Computed values

r²SCAN predicts that the (11-20) surface of Y3Pd2In3 (space group P-62m) has an E_surf of 1.18 J/m².

r²SCAN predicts that LaYPd6 (space group P4/mmm) has a 5d-projected local density of states at the Fermi level per eV per lanthanum atom of 0.38, a 4f-projected local density of states at the Fermi level per eV per lanthanum atom of 0.029, a 4d-projected local density of states at the Fermi level per eV per yttrium atom of 0.30 and a 4d-projected local density of states at the Fermi level per eV per palladium atom of 0.069.

r2SCAN+rVV10 with HSE06 band edges predicts that Ag_{Nb} in Rb2AgNbS4 (space group Fddd, no. 70) (growth conditions most conducive to defect formation) has a formation energy at the VBM for charge state 0 of 2.39 eV, a formation energy at the VBM for charge state -1 of 3.64 eV, a formation energy at the VBM for charge state -2 of 6.30 eV, a formation energy at the VBM for charge state -3 of 9.57 eV and a formation energy at the VBM for charge state -4 of 13.35 eV.

r²SCAN predicts that YGaCO (space group P63mc) has a frequency of the lowest Γ-point optical mode (negative values denote imaginary frequencies) of 86.73 cm^-1, a mean electronic dielectric constant ε_∞ of 7.162, an orientationally averaged refractive index in the long-wavelength limit of 2.676 and a birefringence (n_e − n_o) of -0.346.

r2SCAN+rVV10 gives CuNbO3(CO2) (space group P21) a formation energy from the elements of -1.77 eV per atom.

PBEsol predicts that Zr3Co4Ge4 (space group Immm, no. 71) (under biaxial strain of -1.6% in the (001) plane) has an average DOS within approximately ±0.4 eV of the Fermi level of 0.706 states/eV per atom, a strain energy per atom of 8.481 meV/atom and an average in-plane stress (tensile positive) of -6.104 GPa.

HSE06 gives delafossite ScCuO2 (space group R-3m, no. 166) (uniaxially strained by -1.6% along [1-100]) a theoretical E_g of 3.55 eV. In experiments on unstrained ScCuO2 (3-layer polytype, R-3m), the optical gap is 3.88 eV (powder, UV-vis absorption spectra).

r²SCAN predicts that Zr2Rh3Ir3 (space group Pmmm, no. 47) has an imaginary dielectric function ε_2 (interband only) at 3 eV of 21 and an imaginary dielectric function ε_2 (interband only) at 5 eV of 12.

r²SCAN gives CsK3Au2BiSb (space group Pm, no. 6) a mean separation ⟨d⟩ between antimony and its 2 closest neighbors of 2.661 Å and a mean separation ⟨d⟩ between bismuth and its 2 closest neighbors of 2.745 Å.

r²SCAN gives AgZnGaAl2 (space group P21/m) a formation energy from the elements of 0.07 eV per atom.

HSE06 with spin–orbit coupling gives hole-type charge carriers in K2S5 (space group P212121, no. 19) a Seebeck coefficient at 300 K and a carrier concentration of 1e+18 cm⁻³ of 653 uV/K, a Seebeck coefficient at 300 K and a carrier concentration of 1e+19 cm⁻³ of 454 uV/K, a Seebeck coefficient at 300 K and a carrier concentration of 1e+20 cm⁻³ of 256 uV/K and a Seebeck coefficient at 300 K and a carrier concentration of 1e+21 cm⁻³ of 72 uV/K.

r²SCAN gives BaRu4Ge4 (space group I4/m, no. 87) a reflectivity for light of wavelength 450 nm of 46 %, a reflectivity for light of wavelength 550 nm of 47 %, a reflectivity for light of wavelength 633 nm of 51 % and a reflectivity for light of wavelength 650 nm of 52 %.

r²SCAN gives neutral Vac_{H} in Ni2H (space group P-3m1, no. 164) (in the nickel-rich limit, using a cell of 27 atoms) a defect formation energy of 0.21 eV.

r²SCAN gives Y2ScPd5Al2 (space group P4/mbm, no. 127) a per-atom electron population of the occupied Y(4d) states of 2.0, a normalized first moment of the occupied Y 4d projected density of states about E_F of -2.59 eV, a per-atom electron population of the occupied Sc(3d) states of 1.6, a normalized first moment of the occupied Sc 3d projected density of states about E_F of -2.03 eV, a per-atom electron population of the occupied Pd(4d) states of 9.3 and a normalized first moment of the occupied Pd 4d projected density of states about E_F of -3.57 eV.

PBEsol predicts that delafossite PdCoO2 (uniaxially strained by -1% along [0001]) has an average volume per atom of 10.0 Å3/atom.

r²SCAN gives Au5Sb (space group P4/mmm, no. 123) an imaginary dielectric function ε_2 (interband only) at 3 eV of 12 and an imaginary dielectric function ε_2 (interband only) at 5 eV of 5.3.